Calculations on MoZr7 in P4/mmm with HSE06 yield a frequency of the lowest Γ-point optical mode (negative values denote imaginary frequencies) of -137.7 cm^-1. Calculations on UNi2Tl2S4 in C2/m with r2SCAN yield a P(EF) of -94 %. With HSE06, we obtain for antisite Zn on the Sr sublattice in ZnSr2P2 in Ibam a (2-/0) thermodynamic transition level above the valence band edge of 0.99 eV and a (2-/0) thermodynamic transition level below the conduction band edge of 0.41 eV. With r2SCAN, we obtain for a (10-10) film of Ti2Ge (about 12 Å thick, with W for the outermost Ti) a work function of 4.6 eV. With r2SCAN, we obtain for AlZn2CuSe4 in I-42m a work of adhesion at the interface with Ag(111) calculated with the r2SCAN functional of 0.53 J/m2, a specific interfacial energy in contact with silver (111) using the r2SCAN functional of 0.86 J/m2 and a wetting ratio Wad/2γ with Ag(111) (r²SCAN) of 0.29. With SevenNet-l3i5 (machine-learned potential), we obtain for GaFe6Si in P-6m2 a bulk modulus B of 130 GPa. With r2SCAN+rVV10, we obtain for Bi2TeSe2 in R3m a mean atomic volume of 31 Å³ per atom. Measurements on Bi2TeSe2 (R-3m) find a volume of 29.43 Å³/atom (diffraction). Calculations on Ir2TiO7 in P2/m with r2SCAN+rVV10 yield a mean atomic volume of 11 Å³ per atom.